DFT results

CaIn(OH)S2 (P-3m1, trigonal) by HSE06+D3 -> ΔEf -1.50 eV/atom
Na15Ge4 (I-43d, cubic) by r2SCAN -> ΔEf -0.09 eV/atom
Ag2NpI8 (C2/m, monoclinic) by r2SCAN+rVV10 -> EFG Vzz (Ag) 11.0 ×10²¹ V/m², ηQ(Ag) 0.14
zinc gallate (100) [Fd-3m] on a Pb2OClF(010) [Cmme] substrate by r2SCAN+rVV10 with HSE06 band edges -> band offset VBM(film) − VBM(substrate) -2.29 eV, band offset CBM(film) − CBM(substrate) -1.21 eV
AuSbOS (P2_1, monoclinic) by r2SCAN -> mean Bader effective charge QB of Au 0.14 e, mean Bader effective charge QB of Sb 1.71 e, mean Bader effective charge QB of O -1.28 e, mean Bader effective charge QB of S -0.56 e
hexagonal ZnTe (P6_3mc, hexagonal) by r2SCAN -> calculated minimum direct band gap 1.831 eV [observed: ZnTe (P63mc): band gap 2.3 eV (nanostructure, micro-photoluminescence of single nanowires at room temperature)]
Ho6RhBi2 (P-62m) by r2SCAN+rVV10 (remark: metallic, and in good metals electrons carry most of the heat) -> B/G ratio 2.04, longitudinal speed of sound 3.30 km s⁻¹, transverse elastic wave velocity vt 1.80 km s⁻¹, mean acoustic wave velocity 2.00 km s⁻¹, Debye temperature TD 199 K, lower limit of lattice thermal conductivity 0.43 W m-1 K-1
KLi2BO3 (Pnma) by r2SCAN -> Fröhlich α (electrons) 4.67, binding energy of the electron polaron 203 meV, m*_pol (electron) 1.9 m₀, hole Fröhlich coupling constant 21.2, ⟨ħω_LO⟩ 41 meV
BaY2Si2O7F2 (P-1, triclinic), Zr substituting for Y, 2i site at (0.17, 0.2, 0.62) by r2SCAN with HSE06 band edges -> spectral width of the emission at T = 300 K (h⁺ capture, initial q = 0) 0.75 eV
ScVO4 (P2/c, monoclinic) by r2SCAN -> ⟨ħω_LO⟩ 61 meV
CsMg4P3 (P4/mmm, tetragonal) by PET-OMat-S (machine-learned potential) -> min. optical phonon freq. at Γ (imag. as negative) 34.56 1/cm
In4SbS8 (Cm, monoclinic) by PBEsol -> bulk modulus B 29 GPa
PdAu4In (P-1, triclinic) by HSE06 -> cell volume per atom 17.6 Å3/atom
BaZnSn2Se6 (C2/c) by r2SCAN+rVV10 -> energy above the convex hull 82 meV atom⁻¹, cohesive energy (E_coh) 3.56 eV/atom, volumetric mass density 5.14 g/cc, formation energy per atom including spin-orbit coupling -0.849 eV/atom
Mg2Cu5Zn5 (Pmmm, orthorhombic) by r2SCAN -> ωp 6.89 eV, rms Fermi velocity ⟨v_F²⟩^(1/2) 8.88 ×10⁵ m/s, product of resistivity and mean free path 9.72 ×10⁻¹⁶ Ω m², minimum plasma energy ħω_p 6.32 eV, largest principal plasma frequency 7.76 eV, ρλ product along the best axis 8.29 ×10⁻¹⁶ Ω m²
HfTiMn4 (F-43m) by r2SCAN (remark: doubtful) -> ΔEf -0.07 eV/atom
Ba2CuTeS5 (Cmc21) by r2SCAN+rVV10 -> spacing between the uppermost valence band and the next one of like spin 0.00 eV
K2CdO2 (Pbcn) by HSE06 -> ΔEf -1.11 eV/atom
Hf3Si2(100) [P4/mbm] grown on scandium(III) selenide (001) [Fddd] by r2SCAN+rVV10 -> minimum interfacial distance 2.57 angstrom, interface dipole (ID) -1.07 eV
Pt2Ge2TeSe (P2_1, monoclinic), (2+2) SL by PBEsol -> ΔEf -0.52 eV/atom
Zn2SnSiN4 (Pmn2_1, orthorhombic), (010) slab by the study of adsorption in HSE06+D4 (starting from r2SCAN's structures) -> HSE06-D4 adsorption energy of CO -0.52 eV
Al2PAs (P3m1, trigonal), in the Ga2PAs lattice by HSE06 -> ⟨dNN⟩ 2.399 angstrom, average distance from the Al site to its 4 nearest neighbors 2.414 angstrom
BaCuScTe2Se (Cmcm, orthorhombic) by r2SCAN+rVV10 shifted to the HSE06 gap -> refractive index n along [100] at λ = 589 nm 3.38, refractive index nb at 589 nm 3.31, real part of the refractive index for E ∥ c at 589 nm 3.46
Fe2Pd6Ge (Fmmm, orthorhombic) by r2SCAN with spin–orbit coupling -> spin magnetisation 0.70 T